| Formula | Space group | System | Method | Mean atomic volume [Å³ per atom] | expt. |
|---|---|---|---|---|---|
| C15 TaV2 | - | - | HSE06 hybrid DFT | 14.8 | volume 15.29 Å³/atom (diffraction) |
| Sr2Y2CuAgSeSTe4 | #8 | SL with (m, n) = (2, 2) | r2SCAN meta-GGA | 27.9 | - |
| ordered CdS0.5Se0.5 | #59 | - | SevenNet-0 (machine-learned potential) | 22.3 | - |
| AgCu2BiSe4 | #121 | - | SevenNet-l3i5 (machine-learned potential) | 25.6 | - |
| EuGdAl3O7 | P21 | - | r2SCAN meta-GGA | 13.0 | - |
| Ti2InN0.5C0.5 | P63/mmc | random alloy | r2SCAN meta-GGA | 14.7 | - |
| Mo16AgAu | #12 | under uniaxial strain of -0.8% in the [100] direction | DFT (PBEsol) | 15.6 | - |
| La3CuSnS7 | #173 | - | DFT (PBEsol) | 22.5 | - |
| Co2Rh5Pt2 | #12 | - | r2SCAN meta-GGA | 13.7 | - |
| AlSb | F-43m | - | revPBE | 30.7 | volume 28.86 Å³/atom (diffraction) |
| HfAlIr2 | #225 | - | CHGNet 0.3.0 (machine-learned potential) | 15.9 | - |
| MoRuCo | #194 | - | MACE-MPA-0 (machine-learned potential) | 13.3 | - |
| Na3SbO4 | #13 | - | r2SCAN meta-GGA | 12.1 | volume 12.21 Å³/atom (diffraction) |
| Ca2Ge3O8 | C2/m | - | r2SCAN+rVV10 | 11.5 | - |
| pyrite-type SiO2 | #205 | pressurized to 1.5 GPa | PET-OMAD-S (machine-learned potential) | 7.3 | SiO2 (P3221) at ambient pressure: volume 13.03 Å³/atom (diffraction) |
| AcBr2I | #63 | - | DFT (PBEsol) | 32.9 | - |